Simulation summary

tetradymite (Bi2Te2S) (R-3m, #166), sheet, 2-layer
functional: PET-MAD-S 1.6+D3(BJ) (machine-learned potential)
cleaving energy: 0.3 J/m^2

potassium fluoride (Fm-3m, #225)
functional: HSE06
computed minimum direct band gap: 8.359 eV
measured: band gap 11.0 eV (NaCl structure, approximate value)

LuMn4Si2 (P42/mnm, #136)
functional: r2SCAN
volumetric mass density: 6.95 g/cm³
ΔE vs. competing phases: -14 meV atom⁻¹
cohesive energy Ec: 4.25 eV/atom
electronic density of states at the Fermi level N(EF): 0.49 per eV per atom

FeNiB2 (Imma), +1.5% biaxial strain in the (001) plane
functional: PBEsol
volume: 8 Å3/atom

ScYN2 (R3m, #160)
functional: PET-OMat-S+D3(BJ) (machine-learned potential)
formation energy from the elements: -1.7 eV/atom

NeV2S4 (C2/m), double counting: fixed, kelvin: 600
functional: PBEsol+DMFT at 600 K with a fixed double counting
proportion of states on the magnetic ions at the poorer edge of the DMFT band gap, defined as 0 if the gap is absent or set by a broad band: 0.0 %

palladium hydride (Fm-3m, #225)
functional: r2SCAN
formation energy from the elements: -0.1 eV/atom

TbMn2Si2 (I4/mmm, #139)
functional: PBE
remark: 4f moments left out
largest atom-resolved magnetic moment: 1.90 μB
magnetization: 0.00 T
Fermi-level spin polarization magnitude: 0.0 %
E(lowest non-FM order) − E(FM): -14 meV per magnetic atom
measured: ordered moment 9 μB (for Tb), saturation moment per atom 1.12 μB (ThCr2Si2 type, powder, 4.2 K, at 20 kOe, Faraday method)

YAgS2 (R-3m, #166)
functional: r²SCAN+rVV10
wavenumber of the softest optical phonon: 48 1/cm
ω_max(Γ) with LO–TO splitting: 310 1/cm
ν(Ag) for oscillation in unison with its own images: 49 1/cm

Nb2CCl2 (P-3m1, #164)
functional: r²SCAN+rVV10
volumetric mass density: 5.33 g/cm³
ΔE vs. competing phases: -23 meV atom⁻¹
cohesive energy Ec: 6.00 eV/atom
electronic density of states at the Fermi level N(EF): 0.32 per eV per atom

tetragonal hafnia, -1% (001) biaxial strain
functional: HSE06@PBE
computed energy band gap: 6.4 eV
measured: unstrained HfO2 (monoclinic, P21/c): band gap 5.7 eV

ScPt2Sn (Fm-3m, #225)
functional: LDA
volume: 17 Å3/atom
measured: volume 17.28 Å³/atom (diffraction)

TiSi2C3 (I-4m2, #119)
functional: LDA
lowest Γ-point phonon frequency excluding acoustic modes (imaginary reported as negative): 211.9 1/cm

In2AlAs3 (P3m1, #156)
functional: PBEsol
volume: 26 Å3/atom

Pa2USb2N3 (P4/nmm)
functional: r2SCAN
formation energy from the elements: -1.5 eV/atom

ordered Al0.5In0.5P (P-4m2, #115)
functional: PBEsol
volume: 23 Å3/atom

KC2O3F3 (P1, #1)
functional: r2SCAN
formation energy from the elements: -1.9 eV/atom

CsCl-type PdCu, +2.4% (001) biaxial strain
functional: SevenNet-0 (machine-learned potential)
remark: without LO-TO splitting
highest optical phonon frequency at Γ: 193 1/cm

MgSb (P63/mmc, #194)
functional: r2SCAN
spectral width of the hyperbolic region: 0.00 eV
C* value in CIELAB colour space: 26
L*: 71
colour coordinate a*: 24
b* (yellowness/blueness): 10
lowest plasma energy ħω_p over all polarisations: 5.09 eV

caesium oxide (I41/amd, #141)
functional: PBEsol
volume: 36 Å3/atom
measured: Cs2O (R-3m): volume 33.10 Å³/atom (diffraction)

3R-calcium disilicide (R-3m, #166), +2.4% [1-100] uniaxial strain, lateral dimensions fixed
functional: LDA
density of states within about 0.2 eV of the Fermi energy: 0.250 states/eV per atom
average Fermi velocity: 4.163 10⁵ m/s

Na2MoO4 (Cmcm)
functional: r2SCAN
formation energy from the elements: -2.2 eV/atom
measured: Na2MoO4 (Fd-3m): formation enthalpy -1468.1 kJ/mol (298 K)

gallium phosphide, +2.4% (001) biaxial strain
functional: SCAN
effective mass of electrons: 0.31 m_0
measured: unstrained GaP (zincblende, F-43m): electron mass 0.35 m_e (X minimum)

CaRh2P2 (I4/mmm, #139), constrained to the BaRh2P2 lattice
functional: vdW-DF-cx
density of states within about 0.2 eV of the Fermi energy: 0.613 states/eV per atom

PbMg2N2 (P-3m1), on the lattice of CaMg2N2
functional: r2SCAN
remark: without LO-TO splitting
highest optical phonon frequency at Γ: 537 1/cm

N2S3O (Cc, #9)
functional: r²SCAN+D4
volumetric mass density: 2.10 g/cm³
ΔE vs. competing phases: 388 meV atom⁻¹

NaInO2 (R-3m), +2.4% biaxial strain in the (0001) plane
functional: LDA
strain energy: 11.90 meV atom⁻¹
average in-plane stress (tensile positive): 6.368 GPa

NiGa (P6/mmm, #191)
functional: r2SCAN
volumetric mass density: 7.69 g/cm³
ΔE vs. competing phases: -2 meV atom⁻¹
cohesive energy Ec: 4.15 eV/atom
electronic density of states at the Fermi level N(EF): 0.36 per eV per atom

Fe2CrO3F3 (R-3, #148)
functional: r²SCAN+U
remark: the magnetic order is undecided
largest atom-resolved magnetic moment: 4.02 μB
magnetization: 0.00 T
E(lowest non-FM order) − E(FM): -137 meV per magnetic atom

Ba3Ir(CN)3 (P63/m, #176)
functional: r2SCAN
formation energy from the elements: -0.8 eV/atom

SrPbHf2O6 (P4/mmm, #123)
functional: GW (G0W0@PBE)
computed energy band gap: 3.8 eV

Zr2RhIrBi2 (I-42d, #122)
functional: r²SCAN+rVV10
volume: 22 Å3/atom